| crystal | space group | system | functional | result | expt. |
|---|---|---|---|---|---|
| orthorhombic BC₈N | Imm2 | - | r2SCANh | calculated lowest direct bandgap 2.04 eV; density 3.52 g cm⁻³; decomposition energy ΔE_d (compound minus competing phases) 315 meV per atom | - |
| monoclinic La₂O₂(SO₄) (lanthanum oxysulphate) | C2/c | - | HSE06 | calculated lowest direct bandgap 6.98 eV | band gap 5.3 eV (monoclinic) |
| monoclinic Ag₃PO₄ (trisilver phosphate) | C2 | - | r2SCAN | calculated lowest direct bandgap 1.16 eV | - |
| witherite (barium carbonate) | - | - | HSE06 | calculated lowest direct bandgap 6.28 eV | - |
| orthorhombic BaMgGe | Pnma | - | HSE06 | calculated lowest direct bandgap 0.38 eV; density 4.56 g cm⁻³; decomposition energy ΔE_d (compound minus competing phases) 45 meV per atom | BaMgGe (anti-PbFCl type, P4/nmm): density 4.54 g/cm³ (directly measured density) |
| orthorhombic Ba₃HBr₅ | Amm2 | - | HSE06 | calculated lowest direct bandgap 4.65 eV | - |
| trigonal CsAu₃Se₂ | P3̄m1 | - | HSEsol | calculated lowest direct bandgap 2.78 eV; density 7.95 g cm⁻³; decomposition energy ΔE_d (compound minus competing phases) -38 meV per atom | - |
| orthorhombic Li₂PbMgS₄ | Pmn2₁ | - | r2SCAN | calculated lowest direct bandgap 1.73 eV | - |
| rhombohedral Pb₂PoBr₂ | R3̄m | - | rev-vdW-DF2 | calculated lowest direct bandgap 1.40 eV | - |
| orthorhombic LuHSe₂ | Cmc2₁ | - | HSE06 | calculated lowest direct bandgap 2.89 eV | - |
| rhombohedral Ba₂HgMoO₆ | R3̄ | - | r2SCAN | calculated lowest direct bandgap 2.58 eV | - |
| cubic ordered Mg₀.₂₅Zn₀.₇₅Te | P4̄3m | - | HSE06 | calculated lowest direct bandgap 2.37 eV | Mg0.25Zn0.75Te (alloy, F-43m): band gap 2.4 eV (UV-vis-NIR transmittance) |
| rhombohedral AgGdS₂ | R3̄m | - | PBE | calculated lowest direct bandgap 1.34 eV | - |
| cubic MgZrRhTl | F4̄3m | - | HSE06 | calculated lowest direct bandgap 1.59 eV | - |
| trigonal BSF | P3m1 | - | HSE06 | calculated lowest direct bandgap 5.98 eV | - |
| stannite copper magnesium tin sulfide | - | - | HSE06 | calculated lowest direct bandgap 1.48 eV | band gap 1.6 eV |
| spinel Y2CdSe4 | Fd-3m | - | HSE06 | calculated lowest direct bandgap 1.48 eV | - |
| monoclinic AlPN₂ | Cc | - | HSE06 | calculated lowest direct bandgap 3.79 eV; density 2.76 g cm⁻³ | - |
| SrThBr6 | R-3 | - | HSE06 | calculated lowest direct bandgap 5.54 eV | - |
| orthorhombic Ag₂BiSbS₄ | Imma | - | HSE06 | calculated lowest direct bandgap 1.90 eV | - |
| Cs3FeSe2I2 | Immm | - | r2SCAN+rVV10 | calculated lowest direct bandgap 1.50 eV | - |
| TlCrS2 | R-3m | - | HSE06 | calculated lowest direct bandgap 1.68 eV | - |
| orthorhombic TaO₂F (tantalum dioxide fluoride) | Pmma | - | HSE06 | calculated lowest direct bandgap 4.39 eV | TaO2F (Pm-3m): optical gap 4.1 eV (powder, diffuse reflectance) |
| tetragonal LiBaInSb₂ | I4̄m2 | spin-paired calculation | r2SCAN | calculated lowest direct bandgap 0.45 eV | - |
| orthorhombic CsCuHfTe₃ | Cmcm | - | HSE06 | calculated lowest direct bandgap 0.33 eV | - |
| monoclinic NaCaSiO₃(OH) | P2₁ | - | HSE06 | calculated lowest direct bandgap 6.29 eV | - |
| NaInSe2 | R-3m | - | HSE06 | calculated lowest direct bandgap 2.12 eV | - |
| rhombohedral CsBiTe₂ | R3̄m | - | HSE06 | calculated lowest direct bandgap 1.85 eV | - |
| triclinic LiB₃O₅ (LBO) | P1 | - | r2SCAN | calculated lowest direct bandgap 7.45 eV | LiB3O5 (Pna21): band gap 7.75 eV (298 K, direct) |
| Ge2I3Cl | P3m1 | - | HSE06 | calculated lowest direct bandgap 2.55 eV | - |
| tetragonal TlBr (thallium monobromide) | I4₁md | - | rev-vdW-DF2 | calculated lowest direct bandgap 2.63 eV | TlBr (Pm-3m): smallest direct gap 3.02 eV |
| BaPb2F6 | P-3m1 | - | PBE0 | calculated lowest direct bandgap 6.88 eV; density 6.71 g cm⁻³; decomposition energy ΔE_d (compound minus competing phases) 4 meV per atom | - |